Simulation summary

When F12 Ga5 H6 O6 Tl1 (space group P1̄) is calculated with derived from HSE06, and from the study of self-trapping (r2SCAN, with the carrier's self-interaction removed), with any spin-orbit correction, the theoretical conduction band minimum relative to the small hole polaron level, with any spin-orbit correction to Eg is 1.24 eV.
We ran DFT-PBEsol on CsNa2AsSe4 (space group I-42m) (remark: doubtful) and found that its static dielectric constant is 8.4.
When CsFeP2O7 (space group P21/c) is calculated with r2SCAN+U, the bulk modulus B0 is 62 GPa.
We ran DFT-r2SCAN on O6 Se2 Sn1 (space group P2₁/c) (biaxial ε∥ = -1.2%, (100) plane) and found that its lowest ω_opt(Γ) (< 0 if imaginary) is 30.13 cm-1.
When Sc4Zr3Ta4C8 (space group C2/m) is calculated with DFT-r2SCAN, the average volume per atom is 15.1 Å³ per atom.
When Br8 K2 Sr3 (space group C2/m) is calculated with DFT-r2SCAN, the G is 5 GPa and the Young's modulus E is 12 GPa.
We ran Boltzmann equation in r2SCAN+U, with Ba's mass set to 39.1 on BaNi2(AsO4)2 (space group R-3) (temperature: 300, mass of: Ba, mass: 39.1) (remark: without scattering by spins) and found that its r2SCAN+U Boltzmann-transport lattice thermal conductivity κ_lat at 300 K, averaged over x, y and z, with the mass of one element artificially changed is 4.57 W/m-K, its lattice thermal conductivity along the most conductive direction at 300 K from the Boltzmann transport equation (r2SCAN+U, atomic mass of one element changed) is 5.77 W/m-K, its lattice thermal conductivity along the least conductive direction at 300 K (BTE, r2SCAN+U, atomic mass of one element modified) is 2.17 W/m-K, its lattice thermal conductivity anisotropy ratio κ_max/κ_min at 300 K (BTE, r2SCAN+U, one element's mass changed) is 2.66, its directionally averaged lattice thermal conductivity of the isotopically pure crystal at 300 K from the Boltzmann transport equation using r²SCAN+U, with an altered atomic mass for one element is 4.59 W/m-K and its a-axis phonon thermal conductivity κph at T = 300 K (Boltzmann transport, r2SCAN with Hubbard U, one element's mass artificially changed) is 5.77 W/m-K.
When Cs1 F12 Mo3 Rb2 (space group R3̄m) is calculated with r2SCAN+U, the energy above hull (E_hull) is 28 meV/atom and the mass density is 4.01 g/cc.
When Ti6MoWGe4 (space group C2/m) is calculated with DFT-r2SCAN, the lowest ω_opt(Γ) (< 0 if imaginary) is 100.1 cm-1.
When Ag8 Se6 Sn1 (space group Pmn2₁) is calculated with DFT-r2SCAN, the formation energy is -0.21 eV per atom. Experiment gives Ag8 Se6 Sn1 (Pmn21) a formation enthalpy of -320.4 kJ/mol (EMF with Ag4RbI5 solid electrolyte).
When Ge3 La2 O2 Sc4 (space group I4/mmm) is calculated with DFT-r2SCAN, the shortest Sc–O distance is 2.17 Å, the shortest La–O distance is 2.65 Å and the shortest Sc–Ge distance is 2.82 Å.
We ran DFT-r2SCAN on VIr3 (space group Pm-3m) (at 300 K) and found that its cubic force at classical thermal amplitudes (% of harmonic) is 14, its 100 × τ_4ph⁻¹/τ_total⁻¹ for heat-carrying modes is 14 and its wave-like tunneling share of κL in percent is 2.
When Be2SnSiAs4 (space group I-4) is calculated with HSE06 with spin-orbit coupling where it matters, at 300 K, the HSE06 hole DOS mass is 0.28 m₀.
We ran DFT-r2SCAN on Al1 Au3 Sr2 (space group Fmmm) and found that its reflectance at a wavelength of 450 nm is 58 %, its reflectance at a wavelength of 550 nm is 58 %, its reflectance at a wavelength of 633 nm is 57 % and its reflectance at a wavelength of 650 nm is 58 %.
We ran DFT-r2SCAN on the (0 0 1) surface of Ba1 O4 U1 (space group Pbcm) (half a plane of BaO termination above O) and found that its surface energy per unit area is 0.96 J/m2.
When Cu2 Hf1 Sc1 (space group Fm3̄m) is calculated with DFT-r2SCAN, the average Bader charge of Sc is 1.54 e, the average Bader charge of Hf is 1.31 e and the average Bader charge of Cu is -1.43 e.